When cadmium tin phosphide (CdSnP$_{2}$) (#115) is calculated with HISS, the HISS-predicted energy gap is 1.10 eV and the computed E$_{g}$^dir − E$_{g}$ (HISS) is 0.00 eV. In experiments on CdSnP2 (chalcopyrite, I-42d), the band gap is 1.17 eV (298 K, direct). When rhombohedral chromium trichloride is calculated with r2SCAN+U+rVV10, the Curie temperature is 34 K, the mean-field transition temperature T$_{MF}$ is 63 K, the Weiss constant θ is 63 K, the magnon bandwidth is 20 meV, the D$_{sw}$ is 19 meV Å² and the exchange stiffness coefficient is 0.25 pJ/m. In experiments on it, the highest magnon energy is 8 meV (at 5 K, by inelastic neutron scattering, on a single crystal). In experiments on CrCl3 (phase not stated), the Curie temperature is 13 K (monolayer) and the Curie-Weiss temperature is 32.5 K (magnetic susceptibility). We ran the RPA on formation and cohesion (on r2SCAN's orbitals) on Y$_{4}$RhPt$_{6}$Ge$_{6}$ (#229) and found that its RPA formation energy is -1.01 eV/atom and its E$_{coh}$ (RPA) is 5.69 eV/atom. We ran r2SCAN+rVV10 on C$_{20}$H$_{16}$Cl$_{2}$O$_{4}$S$_{2}$ (#2) and found that its ⟨V$_{Bader}$⟩(C) is 10.3 Å³, its ⟨V$_{Bader}$⟩(H) is 6.1 Å³, its ⟨V$_{Bader}$⟩(O) is 17.6 Å³, its ⟨V$_{Bader}$⟩(S) is 6.9 Å³ and its ⟨V$_{Bader}$⟩(Cl) is 30.6 Å³. We ran hybrid DFT (HSE06) on Pt$_{15}$VSe$_{16}$ (#42) and found that its computed bandgap energy is 0.82 eV. When Al$_{4}$GeO$_{8}$ (#12) is calculated with hybrid DFT (HSE06), the heat of formation is -2.81 eV/atom. We ran DFT (r2SCAN) on Cs2UF8 (Imm2) and found that its ΔE$_{hull}$ is 0.0 meV/atom, its cohesion energy is 4.68 eV/atom, its crystallographic density D$_{x}$ is 4.95 g/cm3 and its formation energy with SOC is -3.447 eV/atom. We ran G0W0 from r2SCAN on vanadium(III) oxide (V$_{2}$O$_{3}$) (#15) (start: r²SCAN) and found that its spin splitting of the conduction band edge (r2SCAN+G0W0) is 0.00 eV and its VBM spin splitting from G0W0 with an r2SCAN starting point is 0.00 eV. We ran r2SCAN+rVV10 on MgTc (Pm-3m) and found that its B$_{0}$ is 108 GPa. When Hf$_{2}$Ni$_{2}$Bi (#127) is calculated with DFT (r2SCAN), the heat of formation is -0.37 eV/atom. When the Ba$_{0.5}$Pb$_{0.5}$SnO$_{3}$/Ba$_{0.5}$Pb$_{0.5}$ZrO$_{3}$ interface (substrate: Ba$_{0.5}$Pb$_{0.5}$SnO$_{3}$(001)) is calculated with a dielectric-dependent hybrid + spin-orbit coupling, the valence band offset ΔE$_{v}$ (positive if lower in Ba$_{0.5}$Pb$_{0.5}$ZrO$_{3}$) is -0.647 eV, the computed E$_{g}$(Ba$_{0.5}$Pb$_{0.5}$SnO$_{3}$) is 3.025 eV and the computed E$_{g}$(Ba$_{0.5}$Pb$_{0.5}$ZrO$_{3}$) is 4.218 eV. We ran DFT (r2SCAN) on Ca3Ti2O7 (I4/mmm) and found that its modulus of rigidity (G) is 97.2 GPa, its E-modulus is 244 GPa, its Poisson ratio is 0.26, its crystallographic density D$_{x}$ is 3.79 g/cm3, its inverse volume compressibility is 167 GPa and its Ranganathan–Ostoja-Starzewski anisotropy index is 0.07. Measurements on Ca3Ti2O7 (Cmc21) find a density of 3.75 g/cm³ (annealed at 1200 C). When NiGe$_{2}$P$_{3}$ (#44) is calculated with DFT (r2SCAN), the EFG V$_{zz}$ (Ni) is 4.64 ×10²¹ V/m², the electric field gradient asymmetry η at the nickel nucleus is 0.94, the unsigned quadrupole coupling constant (QCC) of Ni is 18.2 MHz, the highest-frequency Ni NQR line is 10.3 MHz, the EFG V$_{zz}$ (Ge) is -2.72 ×10²¹ V/m² and the electric field gradient asymmetry η at the germanium nucleus is 0.19. When Cu$_{2}$CdGeS$_{3}$Se (#8) is calculated with r2SCAN+SOC (remark: doubtful: it includes the strain energy of another functional's geometry), the heat of formation is -0.50 eV/atom. We ran r2SCAN+rVV10 on K6NbAs3O (P213) and found that its modulus of rigidity (G) is 12.2 GPa, its E-modulus is 31.0 GPa, its Poisson ratio is 0.27, its crystallographic density D$_{x}$ is 2.86 g/cm3, its inverse volume compressibility is 22.5 GPa and its Ranganathan–Ostoja-Starzewski anisotropy index is 0.11. When CdIn$_{2}$SiN$_{4}$ (#121) is calculated with DFT (LDA), the lowest zone-center optical phonon frequency (negative if imaginary) is 120.1 cm-1. When 4H-CdBr$_{2}$(0001) [4H polytype] grown on tetragonal TlSe(100) is calculated with r2SCAN+rVV10 with HSE06 band edges, the valence band offset ΔE$_{v}$ (positive if lower in TlSe) is -2.43 eV and the conduction band offset ΔE$_{c}$ (positive if lower in TlSe) is 0.936 eV. When YNiHgGe$_{2}$ (#119) (+2.25% biaxial strain in the (001) plane) is calculated with hybrid DFT (HSE06), the atomic volume is 19.0 A^3/atom. We ran r2SCAN+rVV10 on Pm-3m TmIn3(111) on Fm-3m ZrO2(111) (remark: this method failed a lab check: work of separation) and found that its work of separation is 1.05 J/m2. When C$_{12}$H$_{12}$CuN$_{2}$O$_{2}$S (#2) is calculated with r2SCAN+rVV10, the net spin moment is 0.00 μB per atom. When the (010) surface of gamma-FeO(OH) (Cmc21) is calculated with r2SCAN+U+rVV10, the surface energy is 0.49 J/m2. Measurements on FeO(OH) (lepidocrocite (γ), Cmcm) find a mean surface energy of 0.62 J/m² (surface enthalpy, unhydrated surface). When OsN2 (Pnnm) is calculated with hybrid DFT (HSE06), the atomic volume is 8.9 A^3/atom. We ran r2SCAN+rVV10 with HSE06 band edges on a film of cubic Ba$_{3}$SnO(100) on orthorhombic AlO$_{2}$H(100) (remark: this method failed a lab check: a barrier's change between two metals on one substrate) and found that its n-type Schottky barrier is 1.91 eV and its p-type Schottky barrier is 5.94 eV. When HfZrTiPd$_{4}$As$_{4}$ (#6) is calculated with DFT (r2SCAN) (remark: metallic, and in good metals electrons carry most of the heat), the K/μ is 2.53, the longitudinal sound velocity v$_{L}$ is 4.83 km/s, the speed of sound (transverse waves) is 2.46 km/s, the average elastic wave velocity v$_{m}$ is 2.75 km/s, the θ$_{D}$ is 315 K and the κ$_{L}$,min is 0.80 W/(m·K).